formula & space group & method & remark & formation enthalpy [eV per atom] & experiment \\
\hline
WRu$_{3}$ intermetallic & #59 & WC & doubtful: it includes the strain energy of another functional's geometry & 0.0 & - \\
FeCoAl3 & P2/m & DFT (r2SCAN) & - & -0.3 & - \\
Ta$_{2}$NbAu$_{2}$ intermetallic & #139 & DFT (r2SCAN) & - & -0.2 & - \\
Zr$_{12}$C$_{6}$As$_{2}$PSe$_{3}$ & #189 & DFT (LDA) & doubtful: it includes the strain energy of another functional's geometry & -1.2 & - \\
lithium hexaboride & #221 & DFT (r2SCAN) & - & 0.0 & - \\
C15 NdPt$_{2}$ & - & BLYP & - & -1.1 & formation enthalpy = -293.8 kJ/mol (powder, direct synthesis calorimetry) \\
magnesium plutonium iodide MgPuI$_{4}$ & #10 & r2SCAN+rVV10 & - & -1.3 & - \\
neptunium telluride Np$_{2}$Te$_{5}$ & #137 & PET-OMat-S (machine-learned potential) & - & -0.6 & - \\
In$_{2}$Sb$_{4}$N$_{3}$P$_{3}$ & #156 & rVV10 & - & 0.3 & - \\
CaCu$_{2}$Sn$_{2}$ intermetallic & #12 & RPA@r2SCAN & - & -0.3 & - \\
Sc8InGa2 & Immm & DFT (r2SCAN) & - & -0.4 & - \\
Fe4AlGaB4 & C2/m & DFT (r2SCAN) & - & -0.2 & - \\
calcium lanthanum selenide CaLaSe$_{2}$ & #123 & DFT-PBEsol & - & -2.0 & - \\
Pd7Cu4Ag & C2/m & DFT (r2SCAN) & - & -0.1 & - \\
TiMo3N4 & P2/m & TPSS & doubtful: it includes the strain energy of another functional's geometry & -0.8 & - \\
rubidium manganese scandium telluride Rb$_{3}$MnSc$_{3}$Te$_{8}$ & #166 & r2SCAN+rVV10 & - & -1.2 & - \\